At the PBEsol level, the cobalt platinum boride CoPtB in No. 46 (on the lattice of CoNiB) shows a calculated energy band gap of 0.0 eV. According to r2SCAN, NaCu2O2(SO4)2 in No. 12 has a largest site-resolved magnetic moment of 0.60 Bohr magnetons, a magnetization of 0.07 T and a magnetic energy difference ΔE = E_other − EFM (lowest-energy other order) of 7 meV per magnetic atom. At the r2SCAN level, the yttrium iron carbide YFeC in No. 131 shows a magnetization M of 0.0 μ_B/atom. At the r2SCAN level, intermetallic AuSnBi in No. 216 shows an E_form of 0.0 eV per atom. According to r2SCAN+U, iron orthogermanate (Fe2GeO4) in No. 227 has a density of 5.49 g/cc and an E_hull (compound itself excluded from the hull) of -43 meV/atom. In experiments on Fe2GeO4 (Fd-3m), the density is 5.51 g/cm³ (spinel, calculated from cell). At the PBEsol level, intermetallic W3Nb2 in No. 139 shows an average volume per atom of 16 Å³/atom. At the GW (G0W0@r2SCAN) level, PbFCl-type barium fluoroiodide shows a calculated energy band gap of 6.5 eV. At the r2SCAN level, Sr2Ga3Si in P-6m2 shows a magnetization M of 0.0 μ_B/atom. According to PBE, the barium nickel iridium oxide Ba2NiIrO6 in No. 12 has a largest site-resolved magnetic moment of 1.44 Bohr magnetons, a magnetization of 0.00 T, a Fermi-level spin polarization magnitude of 0.0 % and a magnetic energy difference ΔE = E_other − EFM (lowest-energy other order) of -3 meV per magnetic atom. At the r2SCAN+U level, the actinium iron aluminum oxide Ac2FeAlO6 in No. 65 shows a magnetization M of 0.0 μ_B/atom. According to PBEsol, the gallium aluminum nitride Ga2AlN3 in No. 156 (-1% biaxial strain in the (0001) plane) has a lowest optical-branch frequency at the BZ center (negative for an imaginary mode) of 119.2 cm-1, a directionally averaged lattice thermal conductivity κL at 300 K of 139.5 W/m-K, an in-plane (⊥ c) lattice thermal conductivity at 300 K of 158.1 W/m-K, a lattice thermal conductivity κL along c at 300 K of 102.3 W/m-K and a mean κ_lat of the monoisotopic crystal at T = 300 K of 156.2 W/m-K. At the r2SCAN+rVV10 level, matlockite-type CaIF in No. 129 shows an average volume per atom of 24 Å³/atom. At the rev-vdW-DF2 level, a two-dimensional structure of Sc2SeTe2 in No. 166 (2 layers) shows a cleavage energy of 0.4 J/m2. According to PBEsol, fcc iridium (at 2.5 GPa) has an electron-phonon coupling parameter of 0.389 and a mean free path of electrons at 300 K of 9.397 nm. Measurements on Ir (Fm-3m) at ambient pressure find an electron–phonon coupling constant of 0.34 (by McMillan's formula, inverted McMillan formula from Tc and the Debye temperature). At the the RPA on formation and cohesion (on PBEsol's orbitals) level, barium thioaluminate (BaAl2S4) in No. 40 shows a formation energy E_f at the RPA level of -1.75 eV per atom and a cohesive energy in the random-phase approximation of 4.45 eV per atom. According to HSE06, Ca2Nb2O7 in Cc has a calculated minimum direct band gap of 3.21 eV and a density of 4.43 g/cc. In the lab, Ca2Nb2O7 (phase not stated) shows a density of 4.39 g/cm³. At the PBEsol level, corundum-type indium oxide (remark: doubtful) shows a static relative permittivity of 13. According to r2SCAN+D3(BJ)-ATM, In5Ga3Te2Se2S4 in No. 156 has an electron effective mass m* of 0.18 mₑ. At the r2SCAN level, intermetallic TiVRu2 in No. 225 shows an average volume per atom of 14 Å³/atom. At the GW (G0W0@PBE) level, SrPbTi2O6 in Imm2 shows a calculated lowest direct band-gap energy E_dir of 3.654 eV. According to VASP (PBEsol with hybrid band edges), 10^18.5 cm⁻³ Be-doped GaAs from growth at 900 °C and anion share 0.79 has a log10 of the p-type carrier density in 1/cm³ of 18.49, an acceptor level above the valence band maximum of 0.0202 eV and a log10 dopant solubility [cm^-3] of 20.25. At the r2SCAN level, the palladium antimonide Pd4Sb in No. 87 shows a density of 11.41 g/cc, an E_hull (compound itself excluded from the hull) of 15 meV/atom, an energy of cohesion of 4.13 eV per atom and a density of states at the Fermi energy of 0.46 per eV per atom. According to r2SCAN, CdZn2TeO6 in No. 146 has an E_form of -1.4 eV per atom. At the PBEsol level, TiF2 in Fm-3m shows an average volume per atom of 11 Å³/atom. In the lab, TiF2 (Fm-3m) shows a volume of 11.42 Å³/atom (diffraction).